Computed values

1. tetragonal CaNi2Si2 (calcium nickel silicide) [I4/mmm]: PET-OMAD-S (machine-learned potential) G_VRH 51.61 GPa, polycrystalline Young's modulus (Hill) 133.6 GPa, elastic modulus C11 188.0 GPa, elastic modulus C12 41.47 GPa, elastic modulus C13 86.94 GPa, elastic modulus C33 169.1 GPa
2. B2NP [P3m1]: PET-OMat-S (machine-learned potential) G_VRH 179.3 GPa, polycrystalline Young's modulus (Hill) 418.4 GPa, elastic modulus C11 424.3 GPa, elastic modulus C12 75.96 GPa, elastic modulus C13 75.17 GPa, elastic modulus C33 602.9 GPa
3. BaCd2As2 [C2/m]: PET-OMAD-S (machine-learned potential) G_VRH 26.02 GPa, polycrystalline Young's modulus (Hill) 65.90 GPa, VRH Poisson's ratio 0.266, polycrystalline longitudinal sound velocity 3.586 km/s, isotropic aggregate VS 2.024 km/s, Debye temperature (elastic) 224.1 K
4. Au2Bi [Fd-3m], at 4 GPa: PET-OMAD-S (machine-learned potential) G_VRH 30.77 GPa, polycrystalline Young's modulus (Hill) 86.09 GPa, elastic modulus C11 174.8 GPa, elastic modulus C12 125.6 GPa, elastic modulus C44 35.73 GPa, VRH Poisson's ratio 0.399
5. half-Heusler TiCoSb [F-43m]: PBEsol G_VRH 81.81 GPa, polycrystalline Young's modulus (Hill) 209.1 GPa, elastic modulus C11 286.1 GPa, elastic modulus C12 92.00 GPa, elastic modulus C44 72.97 GPa [measured: Young's modulus = 196 GPa (half-Heusler, polycrystal, spark plasma sintered, PEM)]
6. monoclinic Ca1 H4 Mg1 O4 [C2/m]: r²SCAN+D3(BJ) G_VRH 31.77 GPa, polycrystalline Young's modulus (Hill) 78.54 GPa, VRH Poisson's ratio 0.236
7. tetragonal Cl1 F1 Li2 [P4/mmm]: PBEsol G_VRH 29.76 GPa, polycrystalline Young's modulus (Hill) 73.14 GPa, highest zone-center phonon frequency of the computed cell 508.6 cm⁻¹, VRH Poisson's ratio 0.229, polycrystalline longitudinal sound velocity 6.146 km/s, isotropic aggregate VS 3.643 km/s
8. monoclinic Li3 P1 S3 Se1 [Cm]: LDA G_VRH 12.21 GPa, polycrystalline Young's modulus (Hill) 32.99 GPa, highest zone-center phonon frequency of the computed cell 533.6 cm⁻¹, excess enthalpy over a mechanical mixture of I-42m Li3PS4 and I-42m Li3PSe4 1.873 meV atom⁻¹, VRH Poisson's ratio 0.351, polycrystalline longitudinal sound velocity 4.635 km/s
9. O3-NaRhO2: LDA G_VRH 76.19 GPa, polycrystalline Young's modulus (Hill) 194.2 GPa, elastic modulus C11 309.5 GPa, elastic modulus C12 105.0 GPa, elastic modulus C13 85.33 GPa
10. zinc-blende ZnTe, at 4.5 GPa: PBEsol G_VRH 24.22 GPa, polycrystalline Young's modulus (Hill) 65.18 GPa, elastic modulus C11 90.32 GPa, elastic modulus C12 60.48 GPa, elastic modulus C44 33.50 GPa [measured: ZnTe (F-43m) at ambient pressure: shear modulus = 23.4 GPa, Young's modulus = 61.1 GPa, C12 = 40.7 GPa (300 K), C44 = 31.2 GPa (300 K); ZnTe (cubic, F-43m) at ambient pressure: C11 = 71.3 GPa]
11. KI [Fm-3m]: PBEsol G_VRH 6.08 GPa, polycrystalline Young's modulus (Hill) 15.64 GPa, elastic modulus C11 29.61 GPa, elastic modulus C12 3.45 GPa, elastic modulus C44 3.43 GPa, VRH Poisson's ratio 0.286 [measured: shear modulus = 5.96 GPa (NaCl structure, polycrystal, 298 K, Voigt-Reuss-Hill average of single-crystal constants, from single-crystal elastic constants), Young's modulus = 14 GPa, C11 = 27 GPa (single crystal, 298 K), C12 = 4.26 GPa (rock salt, single crystal), C44 = 3.64 GPa (ultrasonic pulse technique), Poisson's ratio = 0.29 (NaCl structure, polycrystal, 298 K, Voigt-Reuss-Hill average of single-crystal constants, from single-crystal elastic constants)]
12. tetragonal CuAgIn2Te4 (copper silver indium telluride) [I-4]: PET-OMAD-S (machine-learned potential) G_VRH 15.83 GPa, polycrystalline Young's modulus (Hill) 42.56 GPa, highest zone-center phonon frequency of the computed cell 172.2 cm⁻¹, excess enthalpy over a mechanical mixture of I-42d CuInTe2 and I-42d AgInTe2 2.593 meV atom⁻¹, VRH Poisson's ratio 0.345, polycrystalline longitudinal sound velocity 3.329 km/s
13. zinc-blende ZnSe: PBEsol G_VRH 28.81 GPa, polycrystalline Young's modulus (Hill) 75.40 GPa, elastic modulus C11 89.46 GPa, elastic modulus C12 53.60 GPa, elastic modulus C44 39.60 GPa [measured: shear modulus = 28.5 GPa (polycrystal), Young's modulus = 70.3 GPa, C11 = 90.09 GPa (single crystal, 298 K), C12 = 48.8 GPa (cubic, 293 K), C44 = 39.6 GPa (cubic)]
14. tetragonal Cd2 Hg1 Se1 Te2 [I-4m2]: revPBE+D3(BJ) G_VRH 11.47 GPa, polycrystalline Young's modulus (Hill) 31.75 GPa, elastic modulus C11 66.42 GPa, elastic modulus C12 31.16 GPa, elastic modulus C13 40.87 GPa, elastic modulus C33 51.00 GPa
15. zinc-blende GaAs [F-43m], at 2 GPa: PET-OMAD-S (machine-learned potential) G_VRH 38.10 GPa, polycrystalline Young's modulus (Hill) 97.41 GPa, elastic modulus C11 106.3 GPa, elastic modulus C12 56.73 GPa, elastic modulus C44 50.82 GPa, VRH Poisson's ratio 0.278 [measured: GaAs (F-43m) at ambient pressure: shear modulus = 46.6 GPa, Young's modulus = 117 GPa, C11 = 121.1 GPa, Poisson's ratio = 0.24; GaAs (zinc blende, F-43m) at ambient pressure: C12 = 53.8 GPa (300 K), C44 = 59.4 GPa (300 K)]
16. rock-salt HfC: PET-MAD-S 1.6 (machine-learned potential) G_VRH 176.5 GPa, polycrystalline Young's modulus (Hill) 417.7 GPa, elastic modulus C11 494.1 GPa, elastic modulus C12 82.85 GPa, elastic modulus C44 159.3 GPa, VRH Poisson's ratio 0.183 [measured: shear modulus = 195 GPa (room-temperature experiment of Brown et al. 1966), Young's modulus = 460 GPa, C11 = 500 GPa (B1 NaCl, 298 K), C12 = 114 GPa (B1 NaCl, 298 K), C44 = 180 GPa (B1 NaCl, 298 K), Poisson's ratio = 0.16]
17. AlB2-type VB2: PET-OMAD-S (machine-learned potential) G_VRH 234.1 GPa, polycrystalline Young's modulus (Hill) 550.4 GPa, elastic modulus C11 648.9 GPa, elastic modulus C12 128.0 GPa, elastic modulus C13 139.2 GPa, elastic modulus C33 461.9 GPa [measured: Young's modulus = 510 GPa]
18. cubic antiperovskite Sr3NBi: PBEsol G_VRH 39.62 GPa, polycrystalline Young's modulus (Hill) 93.03 GPa, elastic modulus C11 103.3 GPa, elastic modulus C12 19.67 GPa, elastic modulus C44 38.23 GPa
19. cubic intermetallic ZnIn2 [Fm-3m]: PET-OMat-S (machine-learned potential) G_VRH 6.10 GPa, polycrystalline Young's modulus (Hill) 17.33 GPa, elastic modulus C11 47.51 GPa, elastic modulus C12 31.04 GPa, elastic modulus C44 4.98 GPa, VRH Poisson's ratio 0.421
20. zircon-type LuPO4 [I41/amd]: PBEsol G_VRH 72.13 GPa, polycrystalline Young's modulus (Hill) 187.7 GPa, elastic modulus C11 293.9 GPa, elastic modulus C12 32.76 GPa, elastic modulus C13 104.2 GPa [measured: shear modulus = 73.3 GPa (Hill average of elastic constants measured by Brillouin scattering), Young's modulus = 192.1 GPa (Hill average of elastic constants measured by Brillouin scattering), C11 = 320 GPa (Brillouin scattering), C12 = 36 GPa (Brillouin scattering), C13 = 115 GPa (Brillouin scattering)]
21. In2MnAlO6 [P-6m2], 1 + 1 superlattice: MACE-MPA-0 (machine-learned potential) G_VRH 67.39 GPa, polycrystalline Young's modulus (Hill) 178.6 GPa, highest zone-center phonon frequency of the computed cell 663.4 cm⁻¹, VRH Poisson's ratio 0.325, polycrystalline longitudinal sound velocity 6.718 km/s, isotropic aggregate VS 3.418 km/s
22. rhombohedral TiMoN2 (titanium molybdenum nitride) [R-3m]: SevenNet-l3i5 (machine-learned potential) G_VRH 69.25 GPa, polycrystalline Young's modulus (Hill) 194.9 GPa, elastic modulus C11 451.9 GPa, elastic modulus C12 305.8 GPa, elastic modulus C13 312.8 GPa, elastic modulus C33 390.8 GPa
23. MgGeP2 [I-42d]: PBEsol G_VRH 30.32 GPa, polycrystalline Young's modulus (Hill) 79.30 GPa, elastic modulus C11 106.1 GPa, elastic modulus C12 51.40 GPa, elastic modulus C13 57.70 GPa
24. KTaO3 [Pm-3m], at 2 GPa: PBEsol G_VRH 131.6 GPa, polycrystalline Young's modulus (Hill) 327.4 GPa, elastic modulus C11 474.6 GPa, elastic modulus C12 81.94 GPa, elastic modulus C44 100.2 GPa [measured: KTaO3 (Pm-3m) at ambient pressure: shear modulus = 124 GPa, Young's modulus = 316 GPa, C44 = 109 GPa (at room temperature); KTaO3 (cubic, Pm-3m) at ambient pressure: C11 = 431 GPa (single crystal, 298 K), C12 = 103 GPa (single crystal, 298 K)]